DFT results

HSE06 hybrid DFT predicts that tetragonal LiBiF6 (lithium hexafluorobismuthate) in P42/m, no. 84 has a calculated lowest direct bandgap of 5.43 eV.
r²SCAN, from the optical spectrum gives ZrRuRhCu in F-43m (wavelength: 633, thickness: 10) a Drude plasma frequency of 4.41 eV.
DFT (PBE) gives Sc2Pd in P-62m a D_calc of 5.19 g/cc, a decomposition energy (negative if stable) of 67 meV atom⁻¹, a cohesive energy of the solid of 4.57 eV atom⁻¹ and a density of states at the Fermi level of 1.32 per eV per atom.
r2SCAN meta-GGA gives half-Heusler MgNiSb in F-43m, no. 216 a transparency bandwidth above the lowest plasmon energy of 0.00 eV, a photon-energy span of the hyperbolic band of 0.00 eV, a C*_ab of 42, a CIE L* of 52, an a* (CIE 1976 L*a*b*) of 36 and a CIELAB b* of -20.
DFT (PBE) predicts that hexagonal TaAl2B6 in P6/mmm, no. 191 (no spin) has a ΔE_f of -0.25 eV atom⁻¹.
PBE0 predicts that beta-mercury sulfide in F-43m, no. 216 has a calculated E_g^dir of 1.148 eV. Measurements on HgS (F-43m) find an optical gap of 0.54 eV (film, absorption edge from transmission and reflection).
r2SCAN meta-GGA gives monoclinic Li2BeH4 (lithium tetrahydroberyllate) in P21/c, no. 14 a magnetic moment per atom of 0.00 μB/atom.
DFT (PBE) gives orthorhombic LiPdSi in Cmcm, no. 63 a D_calc of 5.68 g/cc, a decomposition energy (negative if stable) of -4 meV atom⁻¹, a cohesive energy of the solid of 3.85 eV atom⁻¹ and a density of states at the Fermi level of 0.29 per eV per atom.